DFT results

Formula  Symmetry  Case  Theory  Remark  top zone-centre optical mode [1/cm]  measured
rhombohedral Ba4CoRe2O12  R-3m  -  r²SCAN+U  without LO-TO splitting  837  -
Sm2MgIrO6  P21/c  -  DFT (r2SCAN)  without LO-TO splitting  690  -
tetragonal Sr3Sc2O6  I4/mmm  -  DFT-PBEsol  without LO-TO splitting  674  -
dehydrated K-natrolite (K2Al2Si3O10)  -  -  DFT (r2SCAN)  without LO-TO splitting  1111  -
BeZn2STe2  P63mc  -  DFT-PBEsol  without LO-TO splitting  579  -
rhombohedral InGeSbSe4  R3m  under +4.5% shear between [11-20] and [0001]  rVV10  without LO-TO splitting  200  -
tetragonal MoCoSi  P4/nmm  -  hybrid DFT (HSE06)  without LO-TO splitting  464  -
hexagonal Cs2Mo3O9(SeO3)  P6_3  -  DFT (r2SCAN)  without LO-TO splitting  977  -
α-cristobalite silicon dioxide  -  biaxial ε_∥ = +1%, (001) plane  DFT-PBEsol  without LO-TO splitting  1188  unstrained SiO2 (P41212): highest zone-centre phonon = 1196 cm⁻¹ (powder, infrared spectroscopy)
Pt4Ag3  I4/mmm  -  DFT (r2SCAN)  without LO-TO splitting  176  -
trigonal InSiTe3  P-31m  -  vdW-DF-cx  without LO-TO splitting  483  -
1T-hafnium diselenide  -  -  PET-MAD-S 1.6+D3(BJ) (machine-learned potential)  without LO-TO splitting  229  -
tetragonal vanadyl molybdate  P4/n  -  r²SCAN+U+rVV10  without LO-TO splitting  962  -
cubic ScZrRhCu  F-43m  biaxial ε_∥ = +1.5%, (001) plane  DFT (r2SCAN)  without LO-TO splitting  241  -
skippenite (Bi2Se2Te)  R-3m  biaxial ε_∥ = +0.75%, (0001) plane  HSE06+D3(BJ)  without LO-TO splitting  178  unstrained Bi2Se2Te (rhombohedral tetradymite-type, R-3m): highest zone-centre phonon = 159 cm⁻¹ (300 K, polarised micro-Raman)
β1-Cu3Al  Fm-3m  uniaxial [111] strain of -1.5%  hybrid DFT (HSE06)  without LO-TO splitting  299  -
CaSb2SnO6  R3  +1.5% shear strain between [1-100] and [0001]  DFT (r2SCAN)  without LO-TO splitting  718  -
monoclinic lithium trifluoromethanesulfonate  P2_1/c  -  r²SCAN+rVV10  without LO-TO splitting  1349  -
orthorhombic Cu2SiS3  Cmc2_1  -  DFT (r2SCAN)  without LO-TO splitting  553  -
orthorhombic Ba2CdBi2  Cmc2_1  -  PET-OMat-S (machine-learned potential)  without LO-TO splitting  107  -
Ag2HgGeSe2Te2  Fmm2  -  DFT-PBEsol  without LO-TO splitting  236  -
In2Al5Sb7  R3m  on the lattice of In2Ga5Sb7  DFT (r2SCAN)  without LO-TO splitting  331  -
Co2PtPd8  C2/m  -  EAM (force field)  without LO-TO splitting  223  -
tetragonal Al2BAs3  I-4m2  biaxial ε_∥ = -1.5%, (001) plane  DFT (r2SCAN)  without LO-TO splitting  600  -